| Compound | Symmetry | System | experiment | Functional | Remark | Result |
|---|---|---|---|---|---|---|
| LiNpO3Rb | Cmcm | - | - | r²SCAN | - | hull distance 0.0 meV per atom; cohesive energy of the solid 5.23 eV atom⁻¹; D_calc 6.42 g/cm³; DFT+SOC formation energy -2.694 eV atom⁻¹ |
| Mg2Zn3SeS4 | I-4m2 | at 300 K | - | r²SCAN | - | third- to second-order force ratio F3/F2 in percent at classical thermal displacements 20; 100 × τ_4ph⁻¹/τ_total⁻¹ for heat-carrying modes 13; 100 × κC/(κP + κC) 2 |
| AsP4 | Cmc21 | - | - | HSEsol | - | mean atomic volume 23.4 Å³/atom |
| KNdSiS4 | P21 | - | - | r2SCAN+rVV10 | - | C46 -0.8 GPa |
| ordered W2CSi0.5Ge0.5 | P-6m2 | - | - | PET-OMat-S (machine-learned potential) | - | K0 231 GPa |
| Ag2S2SbSe | Cmc21 | - | - | r2SCAN+rVV10 | - | average atomic basin volume of silver from Bader analysis 22.4 Å³; average atomic basin volume of antimony from Bader analysis 24.2 Å³; average atomic basin volume of selenium from Bader analysis 30.4 Å³; average atomic basin volume of sulfur from Bader analysis 26.2 Å³ |
| Rb2PbHgF6 | Fm-3m | - | - | r2SCAN + spin-orbit coupling | - | magnitude of the valence-band spin splitting 0.00 meV; valence-band spin-splitting coefficient α 0.00 eV Å; spin-splitting energy ΔE (CB) 0.00 meV; spin-splitting strength α in the conduction band 0.00 eV Å |
| CuLaMgS3 | P21/m | - | - | r²SCAN | - | pressure derivative of the band gap -6.4 meV/GPa; computed band gap volume deformation potential 0.42 eV; computed change in the smallest direct energy gap per unit volumetric strain 0.13 eV; B 65.9 GPa |
| BaCuLaO3 | Cmcm | - | - | r²SCAN | - | computed smallest valence-to-conduction band separation at the same k-point 2.67 eV |
| La2Ga6Sn | P-3m1 | - | - | r²SCAN | - | C11 110 GPa; C12 48.4 GPa; C13 40.8 GPa; C33 136 GPa; C44 42.1 GPa; C14 -9.2 GPa |
| Cl2Se2Th | C2/m | (001)-plane biaxial strain: +3%, cell clamped out of plane | - | rVV10 | without LO-TO splitting | highest optical phonon frequency at Γ 263 1/cm |
| Au3In3Sb | R-3 | - | - | r²SCAN | - | unscreened Drude plasma energy 5.20 eV; smallest principal Drude plasma energy ħω_p 4.66 eV; lowest bulk plasmon energy 11.30 eV; plasmonic quality factor −ε1/ε2 at 633 nm 1.2; fraction of incident sunlight absorbed by an opaque specimen 20 %; daylight transmittance of a 10 nm film 21 % |
| manganese dioxide (MnO2) | Pbcn | - | - | r2SCAN+U | - | C44 144 GPa; C55 162 GPa; C66 197 GPa |
| 3C-SiC(100)–ScP interface | - | - | - | r2SCAN with HSE06 band edges | this method failed its lab check | electron Schottky barrier 0.55 eV; hole Schottky barrier 1.67 eV |
| Ta3W | P4/mmm | - | - | r²SCAN | - | energy below which phonons contribute half of the electrical resistivity at 77 K 15 meV |
| NSb3Ti5 | P63/mcm | - | - | r²SCAN | - | N_3d(EF) of Ti in states/(eV·Ti atom) 1.09; N_5s(EF) of Sb in states/(eV·Sb atom) 0.011; N_5p(EF) of Sb in states/(eV·Sb atom) 0.076; N_2p(EF) of N in states/(eV·N atom) 0.095 |
| CaMg6O8V | P4/mmm | - | - | r2SCAN + spin-orbit coupling | - | orbital magnetic moment of vanadium with spins along c -0.022 Bohr magnetons; V orbital magnetic moment (spin quantization axis along a) -0.024 Bohr magnetons |
| ZrTe | P-6m2 | Pb substituting for Zr, 1 in 18 | - | HSE | - | energy of substitution 3.45 eV |
| ScHfN2 | P4/mmm | - | - | r²SCAN | - | Vzz(Sc) 0.14 ×10²¹ V/m²; scandium electric field gradient (EFG) asymmetry parameter 0.00; magnitude of CQ(Sc) 0.719 MHz; highest ν_NQR(Sc) 0.154 MHz; Vzz(Hf) -3.10 ×10²¹ V/m²; hafnium electric field gradient (EFG) asymmetry parameter 0.00 |
| Au6Cu5 (1 1 2) surface | Immm | - | - | DFT-LDA | - | surface energy 1.46 J/m^2 |
| Al2Ba5S8 | Cmce | - | - | r2SCAN+rVV10 | - | electron effective mass 0.99 m₀ |
| PdSb2Sc6 | P-62m | - | - | r²SCAN | - | unscreened Drude plasma energy 2.23 eV; smallest principal Drude plasma energy ħω_p 1.46 eV; lowest bulk plasmon energy 14.39 eV; fraction of incident sunlight absorbed by an opaque specimen 51 %; daylight transmittance of a 10 nm film 40 %; hyperbolic bandwidth 0.00 eV |
| Sm4GaSbS9 | Aea2 | 121Sb Mössbauer spectrum | - | r²SCAN | - | Sb Mössbauer isomer shift with respect to InSb -4.50 mm/s; quadrupole coupling eQV_zz at the Sb site 11.35 mm/s; Vzz(Sb) -25.9 ×10²¹ V/m²; antimony electric field gradient (EFG) asymmetry parameter 0.67 |
| Ta3AlN | Cmcm | - | - | r²SCAN | metallic, and in good metals electrons carry most of the heat | bulk modulus divided by modulus of rigidity 2.22; longitudinal sound velocity 5.27 km s⁻¹; transverse sound velocity 2.80 km s⁻¹; mean sound velocity vm 3.12 km s⁻¹; Debye temperature 382 K; minimum lattice thermal conductivity κ_min 1.0 W/m·K |
| Ru2SbSc | Fm-3m | - | - | r²SCAN | - | K0 198 GPa |
| ordered Ge0.5Si0.5C | P-6m2 | 1.5 GPa | - | r2SCAN+D3(BJ) | without LO-TO splitting | highest optical phonon frequency at Γ 950 1/cm |
| bismuth disulfide (BiS2) | P21 | electrons | - | HSE06 + spin-orbit coupling | - | absolute Seebeck coefficient S(T = 300 K) at doping level N = 1e+18 cm⁻³ -379 uV/K; absolute Seebeck coefficient S(T = 300 K) at doping level N = 1e+19 cm⁻³ -195 uV/K; absolute Seebeck coefficient S(T = 300 K) at doping level N = 1e+20 cm⁻³ -70 uV/K; absolute Seebeck coefficient S(T = 300 K) at doping level N = 1e+21 cm⁻³ -34 uV/K |
| cubic zinc sulphide | - | - | shear modulus 30.9 GPa (isotropic average of measured elastic constants), Young's modulus 74.5 GPa (zinc blende), Poisson's ratio 0.32 (295 K, Voigt-Reuss-Hill average of measured elastic constants), C11 107.9 GPa (cubic, single crystal, 298 K), C12 65 GPa (cubic, single crystal) | LAK | - | isotropic shear modulus 34.6 GPa; effective isotropic Young modulus Y 90.2 GPa; isotropic Poisson's ratio 0.302; c11 105 GPa; c12 61.4 GPa; c13 61.4 GPa |
| NaLiSn2Br6 | R3 | - | - | r2SCAN+rVV10 | - | E_form -1.17 eV atom⁻¹ |
| Fe5Te4 | C2/m | - | - | r²SCAN | - | mean atomic volume 20.2 Å³/atom |
| C24H26N4Ni2O16 | P-1 | - | - | r2SCAN+rVV10 | - | Vzz(Ni) 9.39 ×10²¹ V/m²; nickel electric field gradient (EFG) asymmetry parameter 0.35; magnitude of CQ(Ni) 36.8 MHz; highest ν_NQR(Ni) 18.8 MHz |
| PdPt4Rh4 | I4/mmm | - | - | r²SCAN | - | mean atomic volume 14.7 Å³/atom |